Simulation summary

According to rVV10, a neutral missing zirconium atom (VZr) (site 3 of 3) in Zr<sub>5</sub>P<sub>2</sub>S<sub>4</sub> (space group R-3m, No. 166) (calculated in a cell of 33 atoms) has a density of states within about 0.4 eV of the Fermi energy of 0.476 states/eV per atom. At the r²SCAN level, BaGa<sub>2</sub>Ge<sub>2</sub>O<sub>8</sub> (space group P2<sub>1</sub>/c, No. 14) (300 K) shows an intragrain lattice thermal conductivity along a for a grain size of 100 nm of 1.8 W/m·K, a lattice thermal conductivity κ<sub>L</sub> of an individual 100 nm crystallite along the b axis of 1.7 W/m·K and a lattice thermal conductivity along the c axis within a single 100 nm grain of 1.5 W/m·K. According to r²SCAN+rVV10, Fr<sub>2</sub>GaCl<sub>5</sub> (space group I4mm, No. 107) has a minimum Ga–Cl interatomic distance of 2.22 Å and a minimum Fr–Cl interatomic distance of 3.61 Å. At the r²SCAN+rVV10 level, Cs<sub>2</sub>PoBr<sub>6</sub> (space group Fm-3m, No. 225) shows a distance to the convex hull of 0.0 meV per atom, a cohesion energy of 2.76 eV atom⁻¹, a density of 4.82 g/cc and a DFT+SOC formation energy of -1.277 eV atom⁻¹. Measurements on it find a density of 4.75 g/cm³ (face-centered cubic). At the r²SCAN+U level, La<sub>2</sub>MnGaO<sub>6</sub> (space group P2<sub>1</sub>/c, No. 14) shows an average self-force constant of La of 180 N/m, an average self-force constant of Mn of 326 N/m, an average self-force constant of Ga of 265 N/m and an average self-force constant of O of 164 N/m. At the r²SCAN + SOC level, MnPd3Cu4 (space group I4/mmm) shows an orbital magnetic moment of copper with spins along c of 0.004 μ_B and an orbital moment of Cu for a-axis magnetisation of 0.004 μ_B. At the r²SCAN level, TlAlO2 (space group Fd-3m) shows a mean atomic volume of 16.0 A^3/atom. Measurements on TlAlO2 (R-3m) find a volume of 14.90 Å³/atom (diffraction). At the r²SCAN + SOC level, electrons in Cu2Al2TeS3 (space group C2) shows a peak relaxation-time-normalized power factor at room temperature with S at least 100 μV K⁻¹ in absolute value of 2.1 ×10¹⁰ W/(m K² s), a peak relaxation-time-normalized power factor at 600 K with S at least 100 μV K⁻¹ in absolute value of 7.2 ×10¹⁰ W/(m K² s) and a peak relaxation-time-normalized power factor at 900 K with S at least 100 μV K⁻¹ in absolute value of 20 ×10¹⁰ W/(m K² s). At the DD-r²SCANH level, BN (space group F-43m, No. 216) (biaxially strained by +2.4% in the (110) plane, cell otherwise fixed) shows a theoretical direct band gap of 10.74 eV. In the lab, BN (hexagonal (layered), P63/mmc) shows a smallest direct gap of 6.42 eV (film, 300 K, photocurrent excitation spectroscopy). At the r²SCAN+U level, Mn2Al4Si5O18 (space group Cccm) shows a minimum Si–O interatomic distance of 1.58 Å, a minimum Al–O interatomic distance of 1.71 Å and a minimum Mn–O interatomic distance of 2.20 Å. At the r²SCAN level, CrCo<sub>4</sub>Ga<sub>3</sub> (space group P4/mmm, No. 123) shows a mean atomic volume of 11.6 A^3/atom. According to HSE, Pd3SnO8 (space group Pmn21) has a theoretical minimum direct band gap of 1.60 eV.